Computed values

At the r2SCAN+U level, lanthanum manganese oxide (La4Mn6O19) in #197 shows a nearest neighbours (Mn–O) of 1.88 Å and a nearest neighbours (La–O) of 2.50 Å.
At the r2SCAN level, GaIrPdSnSr in #129 shows a mean Bader basin volume (Sr) of 18.3 Å³, a mean Bader basin volume (Ir) of 27.9 Å³, a mean Bader basin volume (Pd) of 22.4 Å³, a mean Bader basin volume (Ga) of 16.4 Å³ and a mean Bader basin volume (Sn) of 20.1 Å³.
At the vdW-DF3-opt1 level, ruthenium boride (RuB2) in #59 (under biaxial strain of +0.5% in the (100) plane) shows a volume of 9.0 Å³ per atom. Experiment gives unstrained RuB2 (Pmmn) a volume of 8.97 Å³/atom (diffraction).
At the r2SCAN level, GaGeO3 in P-31m shows a lowest optical phonon at the zone centre (negative if imaginary) of 176.7 cm⁻¹, a mean lattice thermal conductivity at 300 K of 37.03 W/(m K), a lattice thermal conductivity across the c axis at 300 K of 44.34 W/(m K) and a mean lattice thermal conductivity at 300 K with a single isotope of each element of 37.97 W/(m K).
According to r2SCAN+U, iron rhodium oxide (FeRhO4) in #14 has an elastic constant (C11) of 305 GPa, an elastic constant (C12) of 152 GPa, an elastic constant (C13) of 144 GPa, an elastic constant (C22) of 212 GPa, an elastic constant (C23) of 154 GPa and an elastic constant (C33) of 380 GPa.
At the MACE-MPA-0 (machine-learned potential) level, cesium tungsten oxide (Cs2WO4) in #121 shows a bulk modulus of 11 GPa.
According to MS2, Heusler GaNi2Ti has a volume of 12.3 Å³ per atom. Experimentally, it has a volume of 12.71 Å³/atom (diffraction).
According to r2SCAN+rVV10 with HSE06 band edges, the SiGe(110)/ZnGeAs2(110) interface (remark: not checked against measurements) has a valence offset (film less substrate) of 0.14 eV and a conduction offset (film less substrate) of 0.12 eV.
At the r2SCAN level, the Mg-Ga compound Mg4Ga5 in #12 shows an absorption of a small sphere in water (400 to 700 nm) of 6.4 μm²/μm³ and an absorption of a small sphere in water (700 to 1350 nm) of 2.7 μm²/μm³.
According to r2SCAN+U and HSE06, Ba2NiO6Te in #166 (remark: has imaginary modes) has an electronic permittivity of 3.84, an ionic permittivity of 12.6, a refractive index of 1.96, a birefringence of 0.047, a reflectance below the gap of 0.105 and an electronic polarisability of 16.2 Å³ per formula unit.
At the PBEsol level, orthorhombic AgInSe2 shows a theoretical band gap of 0.00 eV. When AgInSe2 (I-42d) is measured, the band gap is 1.2 eV.
At the r2SCAN level, nickel zinc germanide (Ni6Zn5Ge) in #71 shows an interband ε2 (0.5 eV) of 70, an interband ε2 (0.75 eV) of 28, an interband ε2 (1 eV) of 18, an interband ε2 (1.25 eV) of 16, an interband ε2 (1.5 eV) of 18 and an interband ε2 (2 eV) of 13.
At the r2SCAN+rVV10 level, AlSbTeZn in #160 shows a density of 4.95 g/cm³, an energy above competing phases of 9 meV/atom and a cohesive energy of 3.06 eV/atom.
According to PBE0, the complex formed by a C substitutional on O and H in an interstitial position in β-Ga2O3 has a binding energy (positive if they attract) (C_O(0) + H_i(+1) → C_O–H_i(+1)) of 0.11 eV and a binding energy (positive if they attract) (C_O(-2) + H_i(+1) → C_O–H_i(-1)) of 2.53 eV.
At the r2SCAN level, SrCa3S4 in Cmmm (at 600 K) shows a frequency below which heat is carried (50%) of 67 cm-1 and a frequency below which heat is carried (90%) of 175 cm-1.
According to r2SCAN+rVV10 with HSE06 band edges, the GaSe(0001) [P6_3/mmc]/SrGeTeO6(0001) interface has a valence offset (film less substrate) of 0.648 eV and a conduction offset (film less substrate) of -2.80 eV.